1. AlIn2FeO6 in R3, temperature: 300 K: r²SCAN+U 50% thermal conductivity accumulation frequency 69 1/cm, 90% thermal conductivity accumulation frequency 126 1/cm
2. InSc2CuN in P4/mmm: r²SCAN minimum optical phonon frequency ω_min at the Γ point (imaginary modes negative) 78.12 1/cm, phonon-limited in-plane resistivity ρ_ab at 300 K 20.02 uOhm cm, c-axis ρ_e-ph at 300 K 20.79 uOhm cm, EPC constant λ 0.320, electron mean free path at 300 K 7.512 nm
3. GaIrZrMg in F-43m: SG4 minimum optical phonon frequency ω_min at the Γ point (imaginary modes negative) 139.5 1/cm, Δn (n_e − n_o) 0.000
4. NiP2F12 in P-1: r²SCAN+U+rVV10 site-projected magnetic moment of Ni 1.78 μ_B
5. TaAu3Te4 in P-43m: r²SCAN+rVV10 shifted to the HSE06 gap direct absorption coefficient at 589 nm 9.7 per μm, ideal PCE at 0.5 μm absorber thickness (direct transitions only) 18.0 %
6. molybdic oxide (MoO3) in P63, temperature: 300 K: r²SCAN lattice thermal conductivity κ_L 8.0 W/(m·K), κ_L (isotopically pure) 8.1 W/(m·K), polycrystalline lattice thermal conductivity (100 nm grain size) 5.1 W/(m·K), lattice component of thermal diffusivity 3.3 mm²/s, isochoric heat capacity Cv 2.44 MJ/(m³ K), heat-capacity-weighted mean anharmonic linewidth relative to frequency (%) 1.9
7. Ir2Mg2Ge in P4/mbm: r²SCAN ρλ along the worst axis 23.1 ×10⁻¹⁶ Ω m²
8. rhombohedral lanthanum gallate: r²SCAN with spin–orbit coupling VB spin splitting 0.00 meV, VB spin-splitting coefficient α 0.00 eV Å, conduction-band spin splitting 0.00 meV, linear spin-splitting coefficient of the conduction band 0.00 eV Å
9. AuYSrS3 in P21/m: r²SCAN electron effective mass along [010] 0.25 m0, effective electron mass at 19° to the a direction 0.37 m0, electron mass 19° off the ab-plane normal 1.3 m0
10. fcc Pb(100) with a cubic V3Ge(100) overlayer, fit 3: r²SCAN+rVV10 work per unit area to separate the interface into two free surfaces 2.13 J/m^2, minimum distance across the interface d_min 2.80 Å, contact potential difference -0.127 eV
11. diamond (carbon), +1.12% [001]/[110] shear strain: r²SCAN minimum optical phonon frequency ω_min at the Γ point (imaginary modes negative) 1309 1/cm, average electronic part of the relative permittivity 5.781, long-wavelength refractive index n_∞ averaged over polarisation directions 2.404; vs lab value: unstrained C (diamond, Fd-3m): electronic permittivity = 5.7, refractive index = 2.41 (at 600 nm)
12. Bi2Sr2Ba2S in I4/mmm: HSE calculated lowest direct bandgap 1.17 eV, calculated electronic band gap E_g with SOC included 0.59 eV, calculated direct band gap with SOC 0.62 eV
13. Sn2BaS4 in Pnma: r²SCAN+rVV10 electron effective mass m* 0.85 m0
14. TiSc2Se4 in C2/m: r²SCAN shifted to the HSE06 gap refractive index n (λ → ∞) 3.19, optical dielectric constant 10.2, real part of the complex refractive index at 589 nm 2.65, static electronic birefringence 0.551, Δn at 589 nm 0.344, direct absorption onset at α = 1 μm⁻¹ 1.46 eV
15. ZnCuAs in P63mc, (11-20)-plane biaxial strain: -1.5%: r²SCAN density of electronic states g(E) within roughly 0.2 eV on either side of the Fermi level 0.047 states/eV per atom, strain energy per atom 3.532 meV per atom, mean in-plane stress σ_∥ (positive = tensile) -2.127 GPa
16. AgAlSe2O8 in P-3: r²SCAN formation energy relative to the convex hull 16 meV per atom, cohesive energy 4.00 eV atom⁻¹, density 4.65 g/cm^3
17. Al2Zn2Au4Sr3 in P-3m1: r²SCAN volume-normalised absorption cross-section of a small spherical particle in water over 400–700 nm 23 μm²/μm³, volume-normalised absorption cross-section of a small spherical particle in water over 700–1350 nm 7.1 μm²/μm³
18. SnBi12O20 in I23: r²SCAN calculated lowest direct bandgap 3.26 eV
19. rutile rhodium dioxide: r²SCAN L* 58, a* value 0.00, CIE b* -14, CIELAB chroma C* 14
20. thorite (thorium orthosilicate): HSE calculated lowest direct bandgap 7.09 eV, density 6.69 g/cm^3, formation energy with respect to competing phases -16 meV per atom; vs lab value: density = 6.71 g/cm³ (α, zircon type (thorite), hydrothermal)
21. CsPrZnTe3 in Cmcm: HSE (remark: 4f levels left out) calculated lowest direct bandgap 2.06 eV, calculated electronic band gap E_g with SOC included 1.79 eV, calculated direct band gap with SOC 1.84 eV; vs lab value: band gap = 2.12 eV (orthorhombic, approximate)
22. RuRh3Pt4 in C2/m: r²SCAN volume-normalised absorption cross-section of a small spherical particle in water over 400–700 nm 7.2 μm²/μm³, volume-normalised absorption cross-section of a small spherical particle in water over 700–1350 nm 1.4 μm²/μm³
23. AgPd8As2 in C2/m: r²SCAN g(E_F) 0.41 per eV per atom
24. C16H28N2O2Zn in C2: r²SCAN+D3(BJ) mean atomic volume 8.5 Å3/atom; vs lab value: volume = 8.84 Å³/atom (110 K, diffraction)